DFT results

## ZnIn₂Te₂Se₂ (#1)
r2SCAN+rVV10 results
ΔH_f: -0.59 eV per atom

## GeS (R3m)
r2SCAN+rVV10 shifted to the HSE06 gap results
n_∞: 4.31
high-frequency relative permittivity: 18.5
n at 589 nm: 4.85
long-wavelength birefringence: 0.047
optical birefringence at 589 nm: 0.845
lowest photon energy with direct absorption coefficient α_dir ≥ 1 μm⁻¹: 0.77 eV
experiment: GeS (Pnma): refractive index 3.267 (at 589 nm), electronic permittivity 14.8 (along c)

## Ca3Fe2Mo2O12 (P1)
r2SCAN+U results
average Bader charge of Ca: 1.61 e
average Bader charge of Fe: 1.96 e
average Bader charge of Mo: 2.91 e
average Bader charge of O: -1.21 e

## Y₅Ge₄ (#64)
r²SCAN results
ħω_p: 2.21 eV
RMS Fermi velocity: 3.34 ×10⁵ m/s
ρ_0λ product: 35.8 ×10⁻¹⁶ Ω m²
smallest principal plasma frequency: 0.69 eV
largest principal plasma frequency: 2.71 eV
electrical resistivity times electron mean free path (ρ·λ) for transport along the best axis: 23.9 ×10⁻¹⁶ Ω m²

## BaCa (#123)
MS1 results
D(E) averaged from about 0.2 eV below to about 0.2 eV above E_F: 1.734 states/eV per atom
mean Fermi speed: 2.403 10⁵ m/s

## TaNb₄Se₂S₂ (#12)
r2SCAN, harmonic results
lowest zone-centre optical mode frequency calculated with r2SCAN (negative if imaginary): 113 cm⁻¹
frequency of the top phonon branch at Γ at the r2SCAN level, ignoring LO-TO splitting: 352 cm⁻¹
minimum r2SCAN phonon frequency at cell-doubling zone-boundary points (negative if imaginary): -20 cm⁻¹
most negative vibrational frequency with the r2SCAN meta-GGA (0 if all frequencies are real): -28 cm⁻¹
max. phonon freq. (r2SCAN): 357 cm⁻¹

## Cd₂SeTe (#166)
r²SCAN results
D(E) averaged from about 0.2 eV below to about 0.2 eV above E_F: 0.233 states/eV per atom

## BaAgIrF₆ (#149)
r²SCAN results
maximum clamped-ion Pockels coefficient: 0.16 pm/V

## C₁₄H₆Br₂O₂ (#2), 4 GPa
r2SCANh results
calculated energy band gap: 1.73 eV

## HgCoPuO₆ (#163)
r2SCAN+U results
Pu-projected spin moment magnitude from a calculation with spin-orbit coupling: 1.09 μ_B

## SrAlO₃ (#221)
HSE results
wavenumber of the lowest-lying optical phonon at the Brillouin zone centre (negative if imaginary): 202.1 cm⁻¹

## BeCu₂SnSeS₃ (#1), 10 GPa
HSE results
remark: without LO-TO splitting
highest phonon wavenumber at q = 0 (without LO–TO splitting): 616 cm⁻¹

## Fe(110) on MoN(0001) (δ-MoN structure)
r2SCAN+rVV10 results
interfacial cleavage energy: 4.28 J/m²
effective work of adhesion min(W_sep, 2γ_metal): 4.28 J/m²
θ_c: 59.5 deg
equilibrium interface separation d_eq: 1.20 Å

## Cmcm NiB(010) on P42/mnm MgF2(100)
r2SCAN+rVV10 results
remark: this method failed a lab check: work of separation
work of separation (WoS): 0.49 J/m²

## CoRhAl₂ (#123)
r²SCAN results
wavelength at the reflectance minimum: 510 nm
dip reflectance: 43 %

## InSnBi (#216)
MS2 results
atomic volume: 32.3 Å^3/atom

## EuBi₃V₄O₁₆ (#115)
r²SCAN results
magnetization: 0.20 T

## AcMg2Au (Cmcm)
r²SCAN results
CIELAB lightness: 85
CIE 1976 a* coordinate: -4
CIE 1976 b* coordinate: 3
colour coordinate C* (CIELAB): 5

## LaPtGe3 (I4mm), +1.5% uniaxial strain along [001]
HSE results
remark: without LO-TO splitting
highest phonon wavenumber at q = 0 (without LO–TO splitting): 238 cm⁻¹

## Cu₃GeS₄ (#31)
r²SCAN results
Fermi-level density of states: 0.51 per eV per atom

## Ce₂ThO₆ (#139)
r²SCAN results
electron DOS effective mass: 25 m₀
N_c at 300 K: 3.2e+21 cm^-3
spacing of the two lowest CBs: 0.00 eV
m_h*: 1.8 m₀
hole DOS effective mass: 7.8 m₀
VB effective density of states at 300 K: 5.5e+20 cm^-3

## Ba₂ZnO₃ (#15)
r²SCAN results
EFG V_zz (Ba): -9.73 ×10²¹ V/m²
Ba quadrupolar asymmetry parameter η_Q: 0.94
absolute value of eQV_zz/h at the barium nucleus: 55.5 MHz
highest-frequency Ba NQR line: 31.6 MHz
EFG V_zz (Zn): 18.8 ×10²¹ V/m²
Zn quadrupolar asymmetry parameter η_Q: 0.19

## NaNbO₂ (#194), negative charge carriers (e⁻)
HSE06 with spin–orbit coupling results
Seebeck coefficient (1e+18 cm⁻³ doping, 300 K): -684 μV/K
Seebeck coefficient (1e+19 cm⁻³ doping, 300 K): -486 μV/K
Seebeck coefficient (1e+20 cm⁻³ doping, 300 K): -291 μV/K
Seebeck coefficient (1e+21 cm⁻³ doping, 300 K): -126 μV/K

## BaLa2Co3O9 (P-3)
r2SCAN+U results
absolute value of eQV_zz/h at the lanthanum nucleus: 9.75 MHz
highest-frequency La NQR line: 2.03 MHz

## Sn₄SF₆ (#36)
r2SCAN+rVV10 results
ΔH_f: -2.03 eV per atom

## MnNi₁₂Si₃ (#123)
r²SCAN results
elastic tensor component C11: 326 GPa
elastic tensor component C12: 168 GPa
elastic tensor component C13: 173 GPa
elastic tensor component C33: 322 GPa
elastic tensor component C44: 145 GPa
elastic tensor component C66: 140 GPa

## CuTaS3 (Pnma), (001) surface, ending in 2 S over Ta, from the bulk band edges
HSE results
surface EA: 5.05 eV

## cubic BaSe(100)/orthorhombic AlInN₂(010) [wurtzite (10-10)] heterojunction
r2SCAN+rVV10 with HSE06 band edges results
valence band offset of BaSe with respect to AlInN₂: 0.488 eV
conduction band offset of BaSe with respect to AlInN₂: 0.641 eV

## As2Te2Se (Immm)
GGA-PBEsol results
θ_D from the mean sound velocity: 201.6 K

## Nb₂V₅MnSiB₄ (#108)
r²SCAN results
maximum local magnetic moment: 1.36 μ_B
magnetization: 0.00 T
Fermi-level spin polarization magnitude: 0.00 %
ferromagnetic stabilization energy relative to the lowest competing magnetic order: -20.7 meV per magnetic atom

## Zr₃Rh₅ (#63)
r²SCAN results
reflectivity (450 nm): 54 %
reflectivity (550 nm): 52 %
reflectivity (633 nm): 55 %
reflectivity (650 nm): 55 %

## Ca3Co2O7 (Cc)
r2SCAN+U results
largest spin magnetic moment in an atom-centered sphere: 2.25 μ_B
energy of the lowest competing magnetic order relative to the lowest altermagnetic order: -47 meV per magnetic atom